With r2SCAN+rVV10, we obtain for C15H11ClN2O3 in P-1, triclinic a heat of formation of -0.09 eV/atom.

In the lab, Cs2SiF6 (Fm-3m) shows a formation enthalpy of -2801 kJ/mol, or -3.226 eV/atom (298 K). With r²SCAN, we obtain for Cs2SiF6 in Fm-3m a heat of formation of -3.43 eV/atom.

Calculations on RbSm2CuS4 in Cmcm, orthorhombic with HSE06 yield a heat of formation of -1.85 eV/atom.

With r²SCAN, we obtain for Ca6ZnAl2 in Immm, orthorhombic a heat of formation of -0.13 eV/atom.

Calculations on NaH2AsO4·H2O in P21/m, monoclinic with r2SCAN+rVV10 yield a heat of formation of -1.36 eV/atom.

With r2SCAN+U, we obtain for a random solid solution of NixSn1−xO (x = 0.75) in P1, triclinic (remark: The cell didn't keep the structure that is given, since its atoms moved up to 2.6 Å from their sites and it was strained by 18%, so its values are those of a distorted form) a heat of formation of -1.11 eV/atom.

With r²SCAN, we obtain for YbZr(PO4)2 in C2 a heat of formation of -3.00 eV/atom.

Calculations on (H3O)Br·2H2O in P1, triclinic with r2SCAN+rVV10 yield a heat of formation of -0.96 eV/atom.

Calculations on In5P2N2Sb in Cm, monoclinic with GGA-PBEsol yield a heat of formation of 0.05 eV/atom.

Calculations on GdRuSi in P4/nmm, tetragonal with r²SCAN yield a heat of formation of -0.85 eV/atom.

With r²SCAN, we obtain for ZnGa2SnN4 in I-42m, tetragonal a heat of formation of -0.35 eV/atom.

Calculations on Mg6STeSe4 in C2/m, monoclinic with GGA-PBEsol yield a heat of formation of -1.20 eV/atom.

Calculations on FeCuAl2 in P4/mmm, tetragonal with r²SCAN yield a heat of formation of -0.27 eV/atom.

With r2SCAN+D3(BJ), we obtain for HfPt2SSe5 in P3m1, trigonal a heat of formation of -0.82 eV/atom.

With r²SCAN, we obtain for HfZr2C in Fddd, orthorhombic a heat of formation of -0.45 eV/atom.

Calculations on K2RuBr6 in C2/m, monoclinic with BLYP (remark: doubtful: it includes the strain energy of another functional's geometry) yield a heat of formation of -1.02 eV/atom.

In experiments on CaO6Br2 (phase not stated), the formation enthalpy is -163.9 kcal/mol (298 K). Calculations on CaO6Br2 in C2/c, monoclinic with GGA-PBEsol yield a heat of formation of -0.77 eV/atom.

With r²SCAN, we obtain for PdSc3O6 in R-3, rhombohedral a heat of formation of -2.96 eV/atom.

With r²SCAN, we obtain for Nb5MoSi2 in P-4m2, tetragonal (remark: doubtful: it includes the strain energy of another functional's geometry) a heat of formation of -0.42 eV/atom.

Calculations on a random solid solution of CdxPd1−xSe (x = 0.938) in P63mc, hexagonal with r2SCAN+rVV10 yield a heat of formation of -0.66 eV/atom.

With r2SCAN+rVV10, we obtain for a random solid solution of SnxHf1−xSe2 (x = 0.63) in P-3m1, trigonal a heat of formation of -0.81 eV/atom.

With r²SCAN, we obtain for LaTh3N4 in Cmmm, orthorhombic a heat of formation of -1.71 eV/atom.

Calculations on Na2MgNpS4 in P2/m with r²SCAN yield a heat of formation of -1.71 eV/atom.

Calculations on Al2CrS4 in I-4, tetragonal with r²SCAN yield a heat of formation of -1.09 eV/atom.

Experiment gives ScAu2 (I4/mmm) a formation enthalpy of -250.2 kJ/mol (high-temperature direct synthesis calorimetry). Calculations on ScAu2 in I4/mmm, tetragonal with MACE-MPA-0 (a learned potential that was trained on PBE), at its own relaxed structure and not DFT's yield a heat of formation of -0.82 eV/atom.

Experiment gives CdSiO3 (P21/c) a formation enthalpy of -1189 kJ/mol (monoclinic, 298 K). Calculations on parawollastonite-type cadmium metasilicate with r2SCAN0 yield a heat of formation of -2.42 eV/atom.

With r²SCAN, we obtain for Co3Ir2 in C2/m, monoclinic a heat of formation of 0.07 eV/atom.

With r2SCAN+rVV10, we obtain for LiSn(NH2)3 in P21/c, monoclinic a heat of formation of -0.39 eV/atom.

Calculations on BaPd(IO3)4 in P1, triclinic with r2SCAN+rVV10, corrected for spin-orbit coupling yield a heat of formation of -0.77 eV/atom.

Calculations on TiPd3 in P63/mmc with r²SCAN yield a heat of formation of -0.64 eV/atom.

Calculations on SrAl2Ga2S7 in P-1, triclinic with GGA-PBEsol yield a heat of formation of -1.11 eV/atom.

Calculations on Ti3Ru2Ir in P4/mmm with RPA@r2SCAN yield a heat of formation of -0.79 eV/atom.